First-principles data

Crystal & Space group & System & Theory & Remark & Result & measured \\
\hline
BiCu3S3 & P212121 & - & HSE06 hybrid DFT & - & calculated smallest valence-to-conduction band separation at the same k-point 1.59 eV & BiCu3S3 (P212121): smallest direct gap = 1.18 eV (film, 80 K, optical absorption onset) \\
CuSbS & Pmn2$_1$ & - & MACE-MPA-0 (machine-learned potential) & without LO-TO splitting & highest optical phonon frequency at Γ 269 cm^-1 & - \\
a-Zr$_{0.59}$Y$_{0.35}$Ti$_{0.06}$O$_x$ & - & - & r2SCAN+rVV10 & a learned potential made the glass & harmonic vibrational heat capacity per unit mass at 500 K 0.543 kJ/(kg K); harmonic vibrational heat capacity per unit mass at 600 K 0.559 kJ/(kg K) & - \\
RhCoFe$_2$ & P4/mmm & - & r2SCAN meta-GGA & - & electric field gradient V$_{zz}$ at Rh 0.23 ×10²¹ V/m²; asymmetry parameter of the electric field gradient at Rh 0.00 & - \\
SrBa$_2$O$_3$ & Fddd & - & r2SCAN meta-GGA & - & electric field gradient V$_{zz}$ at Sr 1.54 ×10²¹ V/m²; asymmetry parameter of the electric field gradient at Sr 0.10; absolute value of the nuclear quadrupole coupling constant of strontium 11.4 MHz; highest-frequency Sr NQR line 1.89 MHz & - \\
NaIO$_2$F$_2$ & Cmcm & - & HSE06 hybrid DFT & - & clamped-ion dielectric permittivity ε(∞) 2.52; refractive index n 1.59; refractive index anisotropy (Δn) 0.253; sub-bandgap reflectance 0.051; clamped-ion polarisability 7.48 Å³ per formula unit & - \\
GaZnMg$_6$ & I4/mmm & - & DFT (PBEsol) & - & density of states within about 0.2 eV of the Fermi energy 0.384 states/eV per atom & - \\
HgBeTe2 & I-42d & I on Te's site, in the growth that favours it most & r2SCAN+rVV10 with HSE06 band edges & - & formation energy in the +1 charge state with the Fermi level at the valence band maximum 0.23 eV; formation energy in the -1 charge state with the Fermi level at the valence band maximum 3.68 eV & - \\